monoclinic AgCu2F6 in C2/m / DFT-r2SCAN / minimum copper–fluorine bond distance d_min: 1.91 Å / minimum silver–fluorine bond distance d_min: 2.26 Å
NaTlBaCl6 in P312 / r²SCAN+rVV10 / energy separation between the two highest valence bands: 0.00 eV
C12H12DyNaO12 in C2221 / r²SCAN+rVV10 / m_e* along c: 1.9 m0 / electron effective mass along [100]: 3.1 m0
tetragonal Ac2ReO5 in I4/m / DFT-r2SCAN / energy separation between the two highest valence bands: 0.00 eV
PtCoO2 delafossite, +3% biaxial strain in the (10-10) plane / DFT-HSE06 / lowest optical phonon frequency at Γ (imaginary shown as negative): 163.5 cm-1
2H-MoS2, electrons / r²SCAN + SOC (remark: The undoped crystal's own electrons and holes change the coefficient by 10 μV/K or more up to 10¹⁸ per cm³ at 900 K, and the second set's often at heavier doping and lower temperature too. Those values hang on the gap, and on giving electrons and holes the same relaxation time. r2SCAN usually makes a gap too narrow. HSE06 gives these bands a gap of 1.46 eV) / peak thermoelectric power factor per relaxation time at 300 K: 37 ×10¹⁰ W/(m K² s) / peak thermoelectric power factor per relaxation time at 600 K: 79 ×10¹⁰ W/(m K² s) / peak thermoelectric power factor per relaxation time at 900 K: 110 ×10¹⁰ W/(m K² s)
tetragonal Sr2Ag4SnGe3 in P-4m2 / DFT-r2SCAN / unscreened Drude plasma frequency ħω_p: 5.06 eV / minimum unscreened ħω_p over polarizations: 4.37 eV / lowest plasmon energy: 12.50 eV / negative of the ratio of the real to the imaginary part of the permittivity at 633 nm: 1.0 / α_s (opaque sample): 35 % / VLT (10 nm film): 56 %
tetragonal Mn2FePt2CoAl2 in P-4m2 / DFT-PBEsol / single-crystal elastic constant C13: 186.0 GPa / single-crystal elastic constant C33: 255.7 GPa / single-crystal elastic constant C44: 129.2 GPa / maximum local spin moment: 3.173 μB / Voigt-Reuss-Hill Poisson ratio ν_VRH: 0.336 / isotropic aggregate V_P: 5.348 km s⁻¹
monoclinic Mg2CdHgZnTe5 in Cm / DFT-r2SCAN / direction-averaged hole mass m_h (harmonic mean): 0.293 m0 / isotropic shear modulus μ (Hill approximation): 15.27 GPa / aggregate Young's modulus Y (VRH): 40.69 GPa / Voigt-Reuss-Hill Poisson ratio ν_VRH: 0.333 / isotropic aggregate V_P: 3.384 km s⁻¹
Be2GeSiAs4 in I-4, Si vacancy / r²SCAN with HSE06 band edges / (1+/0) defect level above the top of the valence band: 0.12 eV / (1+/0) defect level below the bottom of the conduction band: 1.13 eV
orthorhombic Ba2Pd3Ge5 in Ibam / DFT-r2SCAN / minimum palladium–germanium bond distance d_min: 2.56 Å / minimum barium–germanium bond distance d_min: 3.36 Å
orthorhombic W2SiGe in Cmmm, on the lattice of Ti2SiGe / DFT-r2SCAN / mean nearest-neighbour distance: 2.589 Å / mean W-site bond distance (CN = 12): 2.798 Å
triclinic MnRuO3(SO4) in P-1 / r²SCAN+U+rVV10 / ρ_calc: 4.09 g/cc / signed distance to the hull of all other phases (positive above): 72 meV per atom
monoclinic C11H13FO4 in C2 / r²SCAN+rVV10 / Bader volume averaged over C sites: 8.7 Å³ / Bader volume averaged over H sites: 5.3 Å³ / Bader volume averaged over O sites: 15.2 Å³ / Bader volume averaged over F sites: 14.8 Å³
tetragonal AlVPd2 in P4/mmm / PET-OMAD-S (machine-learned potential) / single-crystal elastic constant C44: 118.4 GPa / Voigt-Reuss-Hill Poisson ratio ν_VRH: 0.311 / isotropic aggregate V_P: 5.777 km s⁻¹ / isotropic aggregate V_S: 3.025 km s⁻¹ / elastic-constant Debye temperature T_D: 419.6 K
tetragonal Sr2Cu4Ga3Sn in P-4m2 / DFT-r2SCAN / number of electrons in occupied 5s states per Sn atom: 1.5 / E_F-referenced center of mass of the occupied Sn 5s partial DOS: -7.47 eV / number of electrons in occupied 5p states per Sn atom: 3.2 / E_F-referenced center of mass of the occupied Sn 5p partial DOS: -2.92 eV
monoclinic Rb4RuO4 in C2/m / DFT-HSE06 / lowest optical phonon frequency at Γ (imaginary shown as negative): 71.38 cm-1
tetragonal BaHfN2 in P4/nmm, electrons / HSE06 + SOC / peak thermoelectric power factor per relaxation time at 300 K: 7.0 ×10¹⁰ W/(m K² s) / peak thermoelectric power factor per relaxation time at 600 K: 18 ×10¹⁰ W/(m K² s) / peak thermoelectric power factor per relaxation time at 900 K: 36 ×10¹⁰ W/(m K² s)
monoclinic Sc2PtSi2 in C2/m / DFT-HSE06 / max abs(m) in Sc atomic spheres: 0.22 μB
monoclinic SrAlSb2 in C2/c / r²SCAN+rVV10 shifted to the HSE06 gap / static index of refraction (electronic only): 3.43 / high-frequency dielectric constant: 11.8 / RI at 589 nm: 4.15 / long-wavelength Δn: 0.597 / birefringence at 589 nm: 0.848 / direct absorption onset at α = 1 μm⁻¹: 1.05 eV
Sr2InTaO6 in C2/m, Sn on In's site, in the growth that favours it most / r²SCAN with HSE06 band edges / midgap formation energy: -0.65 eV
SrLaIr in P21/m / DFT-r2SCAN / formation energy: -0.51 eV per atom
tetragonal FePdAu in I4mm / DFT-r2SCAN / interband contribution to ε_2 at 0.5 eV: 72 / interband contribution to ε_2 at 0.75 eV: 48 / interband contribution to ε_2 at 1 eV: 30 / interband contribution to ε_2 at 1.25 eV: 24 / interband contribution to ε_2 at 1.5 eV: 20 / interband contribution to ε_2 at 2 eV: 16
triclinic (C4N2S6F4)(AsF6)2 in P-1 / r²SCAN+rVV10 / mean atomic volume: 13.8 Å³ per atom; vs experiment: volume = 14.55 Å³/atom (173 K, diffraction)